{"compound": "zinc blende BeS", "system": "biaxially strained by +0.75% in the (110) plane", "method": "r²SCAN", "atomic volume [Å^3/atom]": 14.6}
{"compound": "C16H10ClN3O2Zn", "space_group": "P21/m", "method": "r2SCAN+rVV10", "atomic volume [Å^3/atom]": 9.9}
{"compound": "NaLiCeS3", "space_group": "P21/m", "method": "r²SCAN", "atomic volume [Å^3/atom]": 22.0}
{"compound": "ZnTl2CdF6", "space_group": "P4/mmm", "system": "at 3 GPa", "method": "GGA-PBEsol", "atomic volume [Å^3/atom]": 15.0}
{"compound": "AgCo4MnSe8", "space_group": "F-43m", "method": "GGA-PBEsol", "atomic volume [Å^3/atom]": 18.1}
{"compound": "MgScZr", "space_group": "I4mm", "method": "PET-MAD-S 1.6 (machine-learned potential)", "atomic volume [Å^3/atom]": 23.5}
{"compound": "Be2PbS3", "space_group": "P-3m1", "method": "r²SCAN", "atomic volume [Å^3/atom]": 16.4}
{"compound": "Ru2In2Ga", "space_group": "P4/mbm", "method": "r²SCAN", "atomic volume [Å^3/atom]": 17.4}
{"compound": "KBrCl2", "space_group": "R-3m", "method": "vdW-DF2", "remark": "doubtful: it relaxed to a cell whose proportions differ from the given one's by over 8%", "atomic volume [Å^3/atom]": 40.0}
{"compound": "Pr2PdGa12", "space_group": "P4/nbm", "method": "r²SCAN", "atomic volume [Å^3/atom]": 19.2}
{"compound": "TiTaO4", "space_group": "P2/c", "method": "r²SCAN", "atomic volume [Å^3/atom]": 11.2}
{"compound": "Sr4Cu4Bi3Sb", "space_group": "Imm2", "method": "HSE", "atomic volume [Å^3/atom]": 27.5}
{"compound": "Ag3Sn", "space_group": "P-6m2", "method": "r²SCAN", "atomic volume [Å^3/atom]": 19.6, "experiment": "Ag3Sn (Pmmn): volume = 18.49 Å³/atom (diffraction)"}
{"compound": "gamma-CuBr", "space_group": "F-43m", "method": "r²SCAN", "atomic volume [Å^3/atom]": 22.6, "experiment": "volume = 23.09 Å³/atom (diffraction)"}
{"compound": "C14H7ClN4O5", "space_group": "P-1", "method": "r2SCAN+rVV10", "atomic volume [Å^3/atom]": 10.5}
{"compound": "WSnSe4", "space_group": "Cm", "method": "r2SCAN+rVV10", "atomic volume [Å^3/atom]": 23.9}
{"compound": "Ba4AsP2", "space_group": "I-42d", "method": "r2SCAN+rVV10", "atomic volume [Å^3/atom]": 33.5}
{"compound": "GaAl2B2P5", "space_group": "R3m", "method": "HSE", "atomic volume [Å^3/atom]": 16.7}
{"compound": "CsCmNb2O7", "space_group": "Pmc21", "method": "r²SCAN", "atomic volume [Å^3/atom]": 15.3}
{"compound": "Ni5Rh3", "space_group": "Cmmm", "method": "r²SCAN", "atomic volume [Å^3/atom]": 12.0}
{"compound": "AgSc(SeO3)2", "space_group": "Pnma", "method": "r²SCAN", "atomic volume [Å^3/atom]": 14.3}
{"compound": "Au2InGaS4", "space_group": "I-42m", "method": "GGA-PBEsol", "atomic volume [Å^3/atom]": 22.4}
{"compound": "Pd2In", "space_group": "C2/m", "method": "r²SCAN", "atomic volume [Å^3/atom]": 16.5}
{"compound": "BiIn2SbO8", "space_group": "Cmmm", "method": "r²SCAN", "atomic volume [Å^3/atom]": 12.8}